DFT results

formula & symmetry & case & functional & result & experiment \\
\hline
chalcopyrite GaAgSe$_{2}$ & - & - & r²SCAN & elastic tensor component C$_{11}$ 76.5 GPa; elastic tensor component C$_{12}$ 49.7 GPa; elastic tensor component C$_{13}$ 49.9 GPa; elastic tensor component C$_{33}$ 66.7 GPa; elastic tensor component C$_{44}$ 20.6 GPa; elastic tensor component C$_{66}$ 27.0 GPa & C11 80.1 GPa (inelastic neutron scattering), C12 51.6 GPa (inelastic neutron scattering), C13 52.6 GPa (inelastic neutron scattering), C33 70.7 GPa (inelastic neutron scattering), C44 21.2 GPa (inelastic neutron scattering), C66 24.7 GPa (inelastic neutron scattering) \\
SnHf$_{3}$C & Cmcm, #63 & - & r²SCAN & lowest principal resistivity ρ$_{min}$ at 300 K (phonon scattering only) 16.32 μΩ-cm & - \\
Fe$_{3}$Cr$_{4}$Zr$_{2}$C$_{3}$ & C2/c, #15 & - & r²SCAN & resistivity–mean free path product along the worst axis 31.4 ×10⁻¹⁶ Ω m²; transport spin polarization P$_{t}$ 2 % & - \\
Co$_{2}$BiBP$_{2}$O$_{10}$ & P2$_{1}$/m, #11 & (010) surface, top layer a half layer of O, then a half layer of O, P, Co, O, O, BiBO$_{2}$, O, O, Co, P and 2 O, from the bulk band edges & r2SCAN+U & surface ionisation energy 9.10 eV & - \\